DFT results

SnCu₃Se₂S₂ in C2 by r²SCAN → shortest Cu–S distance 2.27 Å, shortest Cu–Se distance 2.41 Å, shortest Sn–S distance 2.46 Å
ZnSrIO₆ in P312 by r²SCAN → N(EF) including spin-orbit coupling 0.59 per eV per atom
CdAc in Pm3̄m by r²SCAN → Ac 6d electron count per atom (filled states) 2.7, centre of gravity of the occupied Ac 6d states with respect to the Fermi energy -1.73 eV, Ac 5f electron count per atom (filled states) 0.4, centre of gravity of the occupied Ac 5f states with respect to the Fermi energy -1.56 eV, Cd 4d electron count per atom (filled states) 9.9, centre of gravity of the occupied Cd 4d states with respect to the Fermi energy -9.02 eV
C10H10Br4 in P21/c by r2SCAN+rVV10 → volume 12.2 Å^3/atom; vs measured: volume 12.87 Å³/atom (298 K, diffraction)
Fe (110)/polar orthorhombic hafnia-structured ZrO₂ (110) stack by r2SCAN+rVV10 (remark: this method failed a lab check: a work of adhesion's change between two substrates) → interfacial cleavage energy 1.68 J/m2, W_adh (upper limit 2 × metal surface energy) 1.68 J/m2, contact angle 114 degrees; vs measured: Fe on ZrO2: work of adhesion 1.37 J/m² (liquid metal, in Ar + H2, sessile drop contact angle)
Si₁₋ₓGeₓ (x = 0.5625)/Ge heterostructure, coherently strained to (001)-oriented Ge by HSE06 + spin-orbit coupling → conduction band offset ΔEc (positive if lower in Si₀.₄₃₇₅Ge₀.₅₆₂₅) 0.274 eV, valence band offset ΔEv (positive if lower in Ge) -0.258 eV, calculated Eg(Si₀.₄₃₇₅Ge₀.₅₆₂₅) 0.699 eV, calculated Eg(Ge) 0.716 eV
PdYMg in P6̄2m by MS1 → near-Fermi-level density of states (DOS, window half-width ≈ 0.2 eV) 0.770 states/eV per atom
Bi₂Ni₄Zr₂HfSb₂ in I4̄2m by r²SCAN → Hf 5d electron count per atom (filled states) 3.1, occupied Hf 5d band center relative to the valence band maximum -2.29 eV, Zr 4d electron count per atom (filled states) 3.2, occupied Zr 4d band center relative to the valence band maximum -2.24 eV, Ni 3d electron count per atom (filled states) 8.9, occupied Ni 3d band center relative to the valence band maximum -1.87 eV
Y₃ZnN in Pmmm, on the lattice of MgY3N by WC → calculated Eg 0.00 eV
K₂RbH₂F in I4/mmm, +1.5% biaxial strain in the (001) plane by LDA → calculated Eg 3.34 eV
CuMgS₂O₈ in P2₁/c by r2SCAN shifted to the HSE06 gap → static refractive index n(0) 1.66, optical permittivity ε_opt 2.75, index of refraction n for 589 nm light 1.68, zero-frequency electronic birefringence Δn(0) 0.078, birefringence at 589 nm 0.096, νd 35
SnMg₄Se₂Te₃ in R3m, +2% biaxial strain in the (0001) plane, other dimensions held by r2SCAN+rVV10 → calculated Eg 0.32 eV
SnIn₂GeS₄ in P2/m by WC → near-Fermi-level density of states (DOS, window half-width ≈ 0.2 eV) 0.412 states/eV per atom
InIrCl6 in C2 by r2SCAN+rVV10 → ΔE_hull 0.0 meV per atom, atomization energy per atom 3.39 eV atom⁻¹, density ρ 4.45 g/cc, formation energy with SOC -1.132 eV atom⁻¹
ZrHfCSb in P3̄m1 by r²SCAN → unscreened Drude plasma energy 4.97 eV, smallest principal value of unscreened ħω_p 4.01 eV, energy of the lowest plasmon mode 18.53 eV, −Re(ε)/Im(ε) at a wavelength of 633 nm 0.27, αs (opaque sample) 43 %, light transmittance τv of a 10 nm layer 32 %
Ga₆La₂Sr(0001) surface in P6/mmm by r²SCAN → surface energy σ 1.28 J/m2
Be₄LiP₃ in R3̄m by r²SCAN → shear modulus 56 GPa, Young's modulus E 133 GPa
Co₃Ru₃MoW in P6̄m2, point defect Fe_Ru, 1 in 9 by r2SCAN+rVV10 → near-Fermi-level density of states (DOS, window half-width ≈ 0.4 eV) 0.826 states/eV per atom
Al₃NiPt₂ in R3m by PBEsol → near-Fermi-level density of states (DOS, window half-width ≈ 0.4 eV) 0.506 states/eV per atom
CeAm5N6 in C2/m by r²SCAN → μ_0M_s 1.91 T, spin polarisation at the Fermi level 100 %
Al₂SnZnMg in I4mm by PBEsol → enthalpy of formation 0.04 eV atom⁻¹
CuIrHf in Cmcm, +0.8% biaxial strain in the (010) plane by HSE06 → lowest optical phonon frequency at Γ (imaginary shown as negative) 81.51 1/cm
wolframite nickel tungstate, +3% biaxial strain in the (100) plane by HISS (remark: not the ground state) → calculated Eg 4.55 eV; vs measured: NiWO4 (P2/c): optical gap 3.0 eV (from a Tauc plot that assumes an indirect gap, at room temperature, by optical absorption, on a platelet of compacted powder)
K2LaP2S7 in P21/c by r2SCAN+rVV10 → C46 1.3 GPa
Cs2K2PdTe2Cl2 in Pbam, interstitial H by r2SCAN+rVV10, against HSE06's band edges → donor ionisation energy (EC − ED) 0.66 eV, deepest defect energy level (above the VBM or below the CBM, whichever is closer) 0.66 eV, H⁺ interstitial formation energy at the valence band edge 1.09 eV
Sn₄Rh₄CaSr in Cmmm, +3% uniaxial strain along [001], other dimensions held by r²SCAN (remark: without LO-TO splitting) → highest phonon wavenumber at q = 0 (without LO–TO splitting) 219 1/cm
P6/mmm NbAu₂ (101̄1)/P2₁/m HfS₃ (001) stack by r2SCAN+rVV10 (remark: this method failed a lab check: work of separation) → work of separation (WoS) 1.11 J/m2
Ta3VO8 in Cm, (010) surface by r²SCAN → surface energy σ 0.98 J/m2
Au₂Na₄PSb in Amm2 by MS1 → calculated Eg 0.32 eV
Pb₂ZnMgBr₈ in C2/m, -3% uniaxial strain along [010] by rVV10 → lowest optical phonon frequency at Γ (imaginary shown as negative) 27.13 1/cm
Gd3In in Pm-3m by r²SCAN → bulk modulus K 48 GPa
BaBr2F8 in I-4 by r²SCAN → ε(0) 8.9